{"compound": "tetragonal BaLa2ZnO5", "space_group": "I4/mcm, no. 140", "system": "K-on-Ba substitution (K_Ba)", "method": "r2SCAN with HSE06 band edges", "E(0/-) - E_VBM [eV]": 0.49, "E_CBM - E(0/-) [eV]": 4.16}
{"compound": "C4H14Cl2N2O6Zn", "space_group": "C2/c", "method": "r2SCAN+rVV10 shifted to the HSE06 gap", "n(0)": 1.62, "ε_∞": 2.61, "refractive index at a wavelength of 589 nm": 1.63, "birefringence in the long-wavelength limit": 0.120, "birefringence at a wavelength of 589 nm": 0.127, "Abbe number": 57}
{"compound": "tetragonal Au5Li", "space_group": "P4/mmm, no. 123", "method": "DFT-PBEsol", "lowest zone-centre optic mode frequency (negative when imaginary) [cm-1]": 37.46}
{"compound": "monoclinic RuZn2Ga", "space_group": "P2_1/m, no. 11", "method": "DFT-r2SCAN", "optical dielectric constant (real part, 633 nm)": 7.0, "imaginary part of the dielectric constant at a wavelength of 633 nm": 20}
{"compound": "La3RuSi3", "space_group": "C2/m", "method": "DFT-r2SCAN", "net magnetic moment μ [μ_B/atom]": 0.00}
{"compound": "Mg5ZnIn", "space_group": "P4/mmm", "method": "DFT-r2SCAN", "mean net atomic charge of Mg from Bader analysis [e]": 1.12, "mean net atomic charge of Zn from Bader analysis [e]": -2.87, "mean net atomic charge of In from Bader analysis [e]": -2.75}
{"compound": "monoclinic AcWO4F", "space_group": "C2/m, no. 12", "method": "r2SCAN + SOC", "SOC-corrected r2SCAN band gap [eV]": 5.06}
{"compound": "monoclinic iron(II) bromide", "space_group": "C2/m, no. 12", "method": "r2SCAN+U+rVV10", "energy above the convex hull [meV atom⁻¹]": 0.0, "calculated density [g/cm³]": 4.68, "expt.": "FeBr2 (C6, P-3m1): density 4.636 g/cm³"}
{"compound": "Sc5PTe5", "space_group": "C2/m", "method": "r2SCAN+rVV10", "elastic stiffness constant C44 [GPa]": 31.7, "elastic stiffness constant C55 [GPa]": 50.3, "elastic stiffness constant C66 [GPa]": 30.5, "elastic stiffness constant C15 [GPa]": -16.5, "elastic stiffness constant C25 [GPa]": 2.1, "elastic stiffness constant C35 [GPa]": 8.5}
{"compound": "tetragonal Hf2MoAu", "space_group": "P4/mmm, no. 123", "method": "HSEsol", "lowest zone-centre optic mode frequency (negative when imaginary) [cm-1]": 73.41}
{"compound": "orthorhombic BaLaON", "space_group": "Pca2_1, no. 29", "system": "at T = 300 K", "method": "DFT-r2SCAN", "median mean free path Λ of thermal energy carriers [nm]": 25, "v_median of heat-carrying phonons [km s⁻¹]": 2.2, "median τ of heat-carrying phonons [ps]": 12}
{"compound": "orthorhombic Ba2AsN3", "space_group": "Cmcm, no. 63", "method": "DFT-r2SCAN", "shear elastic modulus [GPa]": 37, "Young's modulus E [GPa]": 96}
{"compound": "cubic MnNiPdAl", "space_group": "F-43m, no. 216", "method": "DFT-r2SCAN", "net magnetic moment μ [μ_B/atom]": 1.14}
{"compound": "tetragonal AgZn2AlO4", "space_group": "I-42m, no. 121", "method": "DFT-HSE06", "cell volume per atom [Å³/atom]": 12.2}
{"compound": "Mg8Pd2Pt", "space_group": "Immm", "method": "DFT-r2SCAN", "bulk modulus K [GPa]": 71}
{"compound": "Cd6SSe2Te3", "space_group": "C2/m", "method": "PET-MAD-S 1.6 (machine-learned potential)", "lowest zone-centre optic mode frequency (negative when imaginary) [cm-1]": 32.25}
{"compound": "trigonal Ho2TeS2", "space_group": "P-3m1, no. 164", "method": "DFT-r2SCAN", "remark": "4f levels left out", "calculated electronic band gap [eV]": 1.95}
{"compound": "rhombohedral Rb2HgPaCl6", "space_group": "R3, no. 146", "method": "r2SCAN+rVV10", "mean net atomic charge of Rb from Bader analysis [e]": 0.88, "mean net atomic charge of Hg from Bader analysis [e]": 0.02, "mean net atomic charge of Pa from Bader analysis [e]": 2.49, "mean net atomic charge of Cl from Bader analysis [e]": -0.71}
{"compound": "Sr3Al2WO9", "space_group": "P-3m1", "method": "DFT-r2SCAN", "centroid of the Sr-projected phonon DOS [cm-1]": 144, "centroid of the Al-projected phonon DOS [cm-1]": 402, "centroid of the W-projected phonon DOS [cm-1]": 208, "centroid of the O-projected phonon DOS [cm-1]": 448}
{"compound": "SrMnBr4", "space_group": "Cccm", "method": "r2SCAN+U+rVV10", "net magnetic moment μ [μ_B/atom]": 0.00}
{"compound": "cubic Nb3Au", "space_group": "Pm-3n, no. 223", "method": "DFT-HSE06", "cell volume per atom [Å³/atom]": 17.6, "expt.": "volume 17.56 Å³/atom (diffraction)"}
{"compound": "SnGeSiO6", "space_group": "P312", "method": "DFT-r2SCAN", "remark": "signs depend on the cell's orientation", "electronic term of the EO tensor element r22 [pm/V]": -0.10, "electronic term of the EO tensor element r41 [pm/V]": 0.00}
{"compound": "trigonal diniobium carbide", "space_group": "P-3m1, no. 164", "system": "(10-10)-plane biaxial strain: +2.4%", "method": "DFT-r2SCAN", "lowest zone-centre optic mode frequency (negative when imaginary) [cm-1]": 147.9}
{"compound": "orthorhombic Ti4CuAl3", "space_group": "Pmma, no. 51", "method": "DFT-r2SCAN", "net magnetic moment μ [μ_B/atom]": 0.00}